First-principles data

## F<sub>12</sub>Fe<sub>3</sub>K<sub>4</sub> (C2/m)
r²SCAN+U shifted to the HSE06 gap results
calculated onset above band gap: 2.25 eV
onset of direct absorption at 10 per μm: 5.42 eV
direct absorption at 589 nm: 0.00 per μm
efficiency of an ideal solar cell 0.5 μm thick by direct absorption: 0.0 %

## CsBaVO4 (P212121)
DFT-r2SCAN results
bulk modulus: 49 GPa

## CuHf<sub>6</sub>Sb<sub>2</sub> (P-62m)
DFT-r2SCAN results
volume: 20.7 Å³ per atom

## P<sub>2</sub>PtS<sub>6</sub> (C2)
r²SCAN + SOC results
remark: The undoped crystal's own electrons and holes change the coefficient by 10 μV/K or more up to 10¹⁸ per cm³ at 900 K, and the second set's often at heavier doping and lower temperature too. Those values hang on the gap, and on giving electrons and holes the same relaxation time. r2SCAN usually makes a gap too narrow. HSE06 gives these bands a gap of 1.85 eV
undoped conductivity over relaxation time (best conducting, 600 K): 6.8e-05 ×10¹⁸ per Ω m s
undoped conductivity over relaxation time (best conducting, 900 K): 0.0067 ×10¹⁸ per Ω m s
undoped conductivity over relaxation time (second, 600 K): 6.8e-05 ×10¹⁸ per Ω m s
undoped conductivity over relaxation time (second, 900 K): 0.0063 ×10¹⁸ per Ω m s
undoped conductivity over relaxation time (third, 600 K): 4.1e-05 ×10¹⁸ per Ω m s
undoped conductivity over relaxation time (third, 900 K): 0.0043 ×10¹⁸ per Ω m s

## AgSe<sub>5</sub>Sn<sub>4</sub> (I4/m)
r²SCAN+rVV10 results
interband ε2 (3 eV): 19
interband ε2 (5 eV): 5.7

## (10-10)-oriented stillwellite-type AsBBaO<sub>5</sub> surface, O termination above O and BaAs, from the bulk band edges
DFT-r2SCAN results
surface electron affinity: 2.71 eV

## GaIn<sub>3</sub>P<sub>4</sub> (R-3m)
DFT-r2SCAN results
energy of formation: -0.07 eV per atom

## cubic Sc2O3 (Ia-3), Si on Sc's site next to Si on Sc's site
DFT-HSE06 results
metastable transition level above valence band (+2/+1): 4.95 eV
metastable transition level below conduction band (+2/+1): 0.75 eV
metastable transition level above valence band (+1/0): 4.86 eV
metastable transition level below conduction band (+1/0): 0.84 eV
metastable transition level above valence band (0/-1): 5.34 eV
metastable transition level below conduction band (0/-1): 0.36 eV

## BaO<sub>3</sub>Pt (C2/m)
DFT-r2SCAN results
highest zone-centre vibration of the computed cell: 611.9 cm⁻¹

## Ti<sub>5</sub>Si<sub>4</sub>(001) with a TaMoN(001) overlayer
r²SCAN+rVV10 results
work of separation: 2.44 J/m²
shortest distance across: 2.00 Å
contact potential: -0.98 eV

## rock-salt GaTe (Fm-3m), -3% uniaxial strain along [111], other dimensions held
DFT-r2SCAN results
remark: without LO-TO splitting
top optical phonon: 91 cm⁻¹
expt.: unstrained GaTe (C2/m): highest zone-centre phonon 284 cm⁻¹ (Raman scattering)

## InIr<sub>2</sub>Mg<sub>4</sub>Sn (P-6m2)
DFT-r2SCAN results
interband ε2 (0.5 eV): 45
interband ε2 (0.75 eV): 28
interband ε2 (1 eV): 18
interband ε2 (1.25 eV): 12
interband ε2 (1.5 eV): 12
interband ε2 (2 eV): 15